Simulation summary

Within r²SCAN, trigonal Al$_{2}$WO$_{6}$ (space group No. 162) is found to have a heat of formation of -2.83 eV per atom. orthorhombic copper antimony diselenide (space group No. 62) was studied in HSE06+D3, where its heat of formation equals -0.18 eV per atom. In the lab, it shows a formation enthalpy of -98.4 kJ/mol (at 298 K, by electromotive force measurements). Ag3SbI6 (space group R3) was studied in r²SCAN+rVV10, where its heat of formation equals -0.27 eV per atom. Within r²SCAN, orthorhombic rubidium hydroxide (space group No. 36) is found to have a heat of formation of -1.39 eV per atom. Experiment gives RbOH (P21/m) a formation enthalpy of -418 kJ/mol (298.15 K). Within r²SCAN, hexagonal Mg$_{3}$In$_{2}$B$_{2}$ (space group No. 187) is found to have a heat of formation of -0.11 eV per atom. Si (space group C2221) (no spin) was studied in GGA-PBE, where its heat of formation equals 0.26 eV per atom. Na2Pd(CN)4 (space group I41/a) was studied in HSE, where its heat of formation equals -0.06 eV per atom. Within r²SCAN+D4, WO3 (space group I4mm) is found to have a heat of formation of -2.19 eV per atom. As measured, WO3 (P21/c) has a formation enthalpy of -842.5 kJ/mol (298 K, Kubaschewski thermochemical tables).